First-principles data

Within HSEsol, Hf₃N₃Zr [R3m] is found to have a calculated E_gap of 0.00 eV.
Ru2Cu3PtAl6 [P4/mmm] was studied in HSE, where its calculated E_gap equals 0.00 eV.
Within GLLB-SC, BeZn3Se4 [P-43m] (+3% uniaxial strain along [001], other dimensions held) is found to have a calculated E_gap of 2.82 eV.
Within HSE, GaLiP₄Sn₂ [I4̄] is found to have a calculated E_gap of 1.66 eV.
orthorhombic Ca₂Ge (geometry optimized with r2SCAN) was studied in PBEsol-1/2, where its calculated E_gap equals 1.26 eV.
Within HISS, Al₅C₃N [P6₃mc] is found to have a calculated E_gap of 2.05 eV. Measurements on Al5C3N (alloy, P63/mmc) find a band gap of 2.2 eV.
MgScZr [I4mm] was studied in r²SCAN, where its calculated E_gap equals 0.00 eV.
Within HSE, I₄LiMnRb [I4̄] is found to have a calculated E_gap of 4.07 eV.
Ge₂Li₄N₆Yb₃ [C2/m] was studied in r²SCAN, where its calculated E_gap equals 0.00 eV.
Within HISS, Bi₃SbTe₆ [Cm] is found to have a calculated E_gap of 1.04 eV.
B₂CeO₆Rb₂ [R3̄m] was studied in HSE, where its calculated E_gap equals 3.12 eV.
Within WC, W2IrCo [P4/mmm] (on the lattice of W2IrRh) is found to have a calculated E_gap of 0.00 eV.
Within HSE, Ag₅Ti₃ [Amm2] is found to have a calculated E_gap of 0.00 eV.
Within r²SCAN, NpO₆Ti₂ [C2/m] is found to have a calculated E_gap of 1.37 eV.
Sc6WO12 [R-3] was studied in M11, where its calculated E_gap equals 10.16 eV.
Au₃O₆Po [C2/m] was studied in HSE, where its calculated E_gap equals 1.02 eV.
GeNF [P-3m1] was studied in DD-RSH-CAM with spin-orbit coupling, where its calculated E_gap equals 6.29 eV.
Within HSE, Li₅O₄Sc [P2/m] is found to have a calculated E_gap of 5.71 eV.
IrRh₃ [Pm3̄m] (uniaxial ε_[001] = +3%, ε⊥ = 0) was studied in optB88-vdW, where its calculated E_gap equals 0.00 eV.
Within HSE, Rb4Mg3MnF12 [Im-3m] is found to have a calculated E_gap of 6.37 eV.
Within r²SCAN+rVV10, Bi₃Sb₆Sn [R3̄m] is found to have a calculated E_gap of 0.00 eV.
Al₄Gd₄O₁₁ [Pm] was studied in HSE, where its calculated E_gap equals 2.41 eV.
C₂NbW [Pmm2] (1/1 superlattice) was studied in WC, where its calculated E_gap equals 0.00 eV.
Within HSE, I₄In₂Sn [C2/m] (at 2 GPa) is found to have a calculated E_gap of 0.84 eV.
Within HSE, Cr3PtAu4 [Cmmm] (remark: not the ground state) is found to have a calculated E_gap of 0.00 eV.
K₂Na₂OSe [P4mm] (under biaxial strain of +1.6% in the (100) plane, other dimensions fixed) was studied in HSE, where its calculated E_gap equals 2.66 eV.
Within r²SCAN, AuPdTi [Cmme] (2/2 superlattice) is found to have a calculated E_gap of 0.00 eV.
Within HSE, ordered Sn₀.₅Si₀.₅O₂ [P2/c] is found to have a calculated E_gap of 4.56 eV.
Within HSE, HO₅Rb₅Si [C2/m] is found to have a calculated E_gap of 4.29 eV.
ScCoCuGa [F-43m] was studied in r²SCAN, where its calculated E_gap equals 0.00 eV.
Within r²SCAN+rVV10, N₃Y₄ [R3̄m] is found to have a calculated E_gap of 0.00 eV.
Within HSE, AuO₅Pu [P1̄] is found to have a calculated E_gap of 1.37 eV.